Calculations on Fm-3m YB12(111) on a Fd-3m LaNi2(111) substrate with r2SCAN+rVV10 yield a work of separation (WoS) of 4.71 J/m^2, a shortest nearest-neighbour distance across the interface of 2.19 angstrom and a work function of YB12 minus that of LaNi2 of 2.71 eV.
With r2SCAN+rVV10 with HSE06 band edges, we obtain for the point defect V_S in Sn2TeS3 (space group C2/m) (site 8j at 0.22 0.25 0.67) (remark: further charges may be stable) a charge-state transition level (+/2+) referenced to the VBM of 0.68 eV, a charge-state transition level (+/2+) under the CBM of 0.37 eV, a charge-state transition level (0/+) referenced to the VBM of 0.83 eV and a charge-state transition level (0/+) under the CBM of 0.23 eV.
With r²SCAN, we obtain for CuInSiS4 (space group I-4) a max. EO coefficient rij of 5.94 pm/V, a max. electro-optic FOM (n³r) of 92.0 pm/V and a maximum electro-optic figure of merit n³r/ε (ε along the field) of 10.3 pm/V.
Calculations on Ba2BiCl (space group R-3m) with r2SCAN shifted to the HSE06 gap + spin-orbit coupling yield a no(589 nm) of 2.76 and a refractive index for 589 nm light polarised parallel to the c-axis of 3.38.
Calculations on C4Se6 (space group P2_1/c) with r2SCAN+D3(BJ) (remark: doubtful: it relaxed to a cell whose proportions differ from the given one's by over 8%) yield a formation energy of 0.54 eV per atom.
Calculations on BI3 (space group P6_3/m) (at 4 GPa) with HSE06+D3 yield a relative change in volume ΔV/V0 of -30.09 %.
With r2SCAN+rVV10, we obtain for R-3m Sb(0001) on a R3m GeTe(11-20) substrate (remark: this method failed a lab check: work of separation) a work of separation (WoS) of 0.34 J/m^2.
With HSE06 + spin-orbit coupling, we obtain for electron transport in CuGaSiSe4 (space group I-4) a thermoelectric power (TEP) at 300 K with doping of 1e+18 per cubic centimetre of -313 μV/K, a thermoelectric power (TEP) at 300 K with doping of 1e+19 per cubic centimetre of -138 μV/K, a thermoelectric power (TEP) at 300 K with doping of 1e+20 per cubic centimetre of -70 μV/K and a thermoelectric power (TEP) at 300 K with doping of 1e+21 per cubic centimetre of -37 μV/K.
Calculations on LiPbVCl6 (space group P312) with r2SCAN+U yield a number of electrons in occupied 6s states per Pb atom of 2.0, a centre of gravity of the occupied Pb 6s states with respect to the top of the valence band of -6.31 eV, a number of electrons in occupied 6p states per Pb atom of 1.2, a number of electrons in occupied 3d states per V atom of 3.4, a centre of gravity of the occupied V 3d states with respect to the top of the valence band of -1.84 eV and a number of electrons in occupied 3p states per Cl atom of 5.5.
Calculations on monazite-type SrCrO4 (on the r2SCAN structure) with PBE0 yield a calculated VBM–CBM gap of 5.05 eV. In the lab, SrCrO4 (P21/c) shows an optical gap of 2.45 eV (taken as an indirect gap, at an unstated temperature, by optical absorption, on a single crystal).
Calculations on Co3ZnB2 (space group C2/m) with r²SCAN yield a mean Bader charge on cobalt atoms of 0.11 e, a mean Bader charge on zinc atoms of 0.20 e and a mean Bader charge on boron atoms of -0.27 e.
With r²SCAN, we obtain for YMg2Si2 (space group I4/mmm) a mean Y Bader volume of 17.8 Å³, a mean Mg Bader volume of 6.5 Å³ and a mean Si Bader volume of 34.9 Å³.
Calculations on the Na_Mg-N_O associate in MgO (space group Fm-3m) with HSE (remark: shallow levels aren't counted) yield a lowest stable net charge of -2 e.
Calculations on a (110) slab of Ba3IrO6 (space group C2/m) with r²SCAN (remark: perhaps lowered by a distortion) yield a surface formation energy of 0.80 J/m^2.
With r²SCAN, we obtain for MnAs4 (space group C2/m) a ρλ figure of merit along the worst transport axis of 126 ×10⁻¹⁶ Ω m².
Calculations on Mn3Co (space group Immm) with r²SCAN yield a formation energy of -0.12 eV per atom.
With r2SCAN with HSE06 band edges, we obtain for the point defect Si_B in Al2Sn(BO3)2F2 (space group I4_1/amd) a number of unpaired spins in charge state +1 of 0.00, a number of unpaired spins in charge state 0 of 1, a number of unpaired spins in charge state -1 of 0.00, a number of unpaired spins in charge state -2 of 1 and a number of unpaired spins in charge state -3 of 0.00.
Calculations on HfZn2Ge (space group P4/mmm) with r²SCAN yield a mean Hf Bader volume of 14.4 Å³, a mean Zn Bader volume of 15.1 Å³ and a mean Ge Bader volume of 19.7 Å³.
Calculations on francisite-type YCu3O2(SeO3)2Cl with r²SCAN yield an effective hole mass parallel to b of 1.0 m0, an effective mass of holes in the a direction of 2.6 m0 and a hole effective mass along [001] of 12 m0.
Calculations on C16H10HgN4O2 (space group P-1) with LDA yield a conduction-band effective mass of 1.11 m0.
With r2SCAN with HSE06 band edges, we obtain for the point defect Al_Mg in Mg6SnO8 (space group Fm-3m) (in the growth that favours it most) (remark: further charges may be stable; The perfect crystal gains by a distortion that a defect or a carrier set off in another calculation, so it is probably unstable at 0 K, and these numbers are for the undistorted form) a ΔHf (EF = E_VBM + Eg/2) of 0.54 eV.
With GGA-PBEsol, we obtain for Mo4InB2P (space group P-6m2) a formation energy of -0.34 eV per atom.
Calculations on Ba3PbTe4 (space group Pmmm) with r2SCAN+rVV10 yield a conduction-band effective mass of 0.22 m0.
With r2SCAN+rVV10, we obtain for C22H16N2O2 (space group P-1) a shear modulus of 7.8 GPa, an E-modulus of 20.4 GPa, a Poisson's ratio ν of 0.31, a ρ_calc of 1.54 g/cm³, a bulk modulus under hydrostatic loading of 15.4 GPa and a universal anisotropy factor AU of 8.4.